[r2SCAN, quasi-harmonic to first order, at constant pressure, with the electrons' part, if any] B2 iron rhodium (FeRh) (Pm3̄m): r2SCAN-calculated heat capacity Cp at 300 K = 48.4 J/(mol K)
[r2SCAN+rVV10, quasi-harmonic to first order, at constant pressure, with the electrons' part, if any] BaCuSn3 (I4mm): r2SCAN-calculated heat capacity Cp at 300 K = 126.0 J/(mol K)
[r2SCAN+rVV10, quasi-harmonic to first order, at constant pressure, with the electrons' part, if any] MgZn₂Te₃ (Cc): r2SCAN-calculated heat capacity Cp at 300 K = 143.4 J/(mol K)
[r2SCAN, quasi-harmonic to first order, at constant pressure, with the electrons' part, if any] B2 nickel monoaluminide (NiAl): r2SCAN-calculated heat capacity Cp at 300 K = 45.8 J/(mol K); vs expt.: heat capacity = 45.9 J/(mol K) (300 K)
[r2SCAN, quasi-harmonic to first order, at constant pressure, with the electrons' part, if any] Hf₃TaNi₂ (Fd3̄m): r2SCAN-calculated heat capacity Cp at 300 K = 150.6 J/(mol K)
[r2SCAN, quasi-harmonic to first order, at constant pressure, with the electrons' part, if any] Cr4GaAlC2 (P-6m2): r2SCAN-calculated heat capacity Cp at 300 K = 164.0 J/(mol K)
[r2SCAN, quasi-harmonic to first order, at constant pressure, with the electrons' part, if any] LaNiAsO₆ (P6̄c2): r2SCAN-calculated heat capacity Cp at 300 K = 161.1 J/(mol K)
[r2SCAN, quasi-harmonic to first order, at constant pressure, with the electrons' part, if any] ScInGa₂S₆ (P3₁): r2SCAN-calculated heat capacity Cp at 300 K = 225 J/(mol K)